DFT-PBEsol predicts that NbPtGe [P63mc] (remark: doubtful) has a ρ(300 K) of 137 μΩ·cm. As measured, NbPtGe (Pnma) has a resistivity of 195 μΩ cm (polycrystal, 300 K, four-probe).
DFT-HSE06 predicts that Sr2CaSnTe2Se2 [P2/m] has a calculated Eg (direct) of 2.326 eV.